Calculated properties

## γ′-AlNi₃ (Pm-3m, cubic)
rVV10 results
Ni spin moment: 0.28 Bohr magnetons
expt.: ordered moment 0.075 μB (cubic Cu3Au type (L1_2), for Ni, magnetisation)